Calculated properties

Within r²SCAN, Al<sub>6</sub>LaSr [Amm2] is found to have a density of 3.47 g/cm³, an energy above competing phases of 18 meV/atom, a cohesive energy of 3.78 eV/atom and a states at Fermi level of 0.33 per eV per atom. Within rev-vdW-DF2, Cd<sub>2</sub>SSe [P-4m2] (-1% axial strain in the [001] direction) is found to have a hole mass (harmonic mean over directions) of 0.180 m_e, an energy relative to the unstrained cell of 0.194 meV/atom and a uniaxial stress, positive in tension of -0.221 GPa. Within GGA-PBEsol, rock-salt magnesium monosulfide [Fm-3m] is found to have a volume of 17.4 Å³ per atom. In experiments on it, the volume is 17.61 Å³/atom (diffraction). B2 RuZr was studied in r²SCAN (remark: without LO-TO splitting), where its top optical phonon equals 188 cm⁻¹.